Calculated properties

r²SCAN gives BaAlBO$_4$ (space group P2$_1$/c, no. 14) a calculated bandgap of 5.29 eV.
r²SCAN predicts that YPtBi (space group F-43m) has a net magnetic moment μ of 0.00 μB/atom.
GGA-PBE gives a V$_{\mathrm{Te}}^{0}$ center (next to 3 Ti) in a sheet of TiZrPTe$_2$ (35-atom cell, from the pure elements) (remark: doubtful: it includes the strain energy of another functional's geometry) an E$_{form}$ of 1.58 eV.
GW (G₀W₀@PBE) gives MgZnO$_2$ (space group P3m1, no. 156) a calculated minimum direct band gap of 3.562 eV. Experiment gives MgZnO2 (alloy, P63mc) a band gap of 4.5 eV (film).
r2SCAN+U gives CrF3 (space group Fddd) a calculated bandgap of 3.59 eV.
r²SCAN gives Lu$_5$NiPb$_3$ (space group P6$_3$/mcm, no. 193) a calculated density of 11.48 g/cc, a decomposition energy (negative if stable) of 12 meV per atom, an atomisation energy per atom of 4.42 eV atom⁻¹ and a Fermi-level density of states of 0.65 per eV per atom.
a calculation of masses (PBEsol's bands fitted to HSE06's, without spin-orbit coupling) gives ZrTiS$_6$ (space group Pm, no. 6) (carriers: electrons) a smallest HSE06-calculated vertical energy difference between the electron band and the next band near the CB edge of 0.43 eV and a HSE06 minimum same-k energy spacing from the lowest conduction band to the next near the conduction band minimum (up to 5 eV) of 0.43 eV.
r2SCAN+rVV10 gives LaGdI5Br (space group P1) a cell volume per atom of 44.1 Å³ per atom.
GFN1-xTB (tight binding) gives rock-salt TiC (space group Fm-3m) a cell volume per atom of 9.8 Å³ per atom. As measured, TiC (Fm-3m) has a volume of 10.13 Å³/atom (diffraction).
r²SCAN predicts that WTaC2 (space group Pmm2) has an average DOS within approximately ±0.2 eV of the Fermi level of 0.596 states/eV per atom, a Fermi-surface average of v$_F$ of 3.720 10⁵ m/s, an isotropically averaged Drude plasma energy of 5.061 eV and a ρ$_{0λ}$ averaged over transport directions of 8.540 10⁻¹⁶ Ω m².
r2SCAN+rVV10 predicts that Y$_4$CI$_5$ (space group C2/m, no. 12) has a net magnetic moment μ of 0.00 μB/atom.
r²SCAN predicts that Li$_7$Ge$_2$AsO$_{10}$ (space group C2/m, no. 12) has a calculated density of 4.27 g/cc, a decomposition energy (negative if stable) of 68 meV per atom and an atomisation energy per atom of 4.55 eV atom⁻¹.
r²SCAN predicts that Hf$_6$Be$_{16}$B$_7$ (space group Fm$\bar{3}$m, no. 225) has a net magnetic moment μ of 0.00 μB/atom.
r²SCAN predicts that NaCl-type LaTe has a formation enthalpy of -1.84 eV atom⁻¹. When it is measured, the formation enthalpy is -279.2 kJ/mol (298 K, Knudsen effusion mass spectrometry).
r²SCAN predicts that Ni$_2$Ge (space group P6$_3$/mmc, no. 194) has a shear modulus of elasticity of 51 GPa and a Young modulus of 142 GPa.
HSE gives AgSi$_2$P$_3$ (space group Imm2, no. 44) a calculated bandgap of 0.35 eV.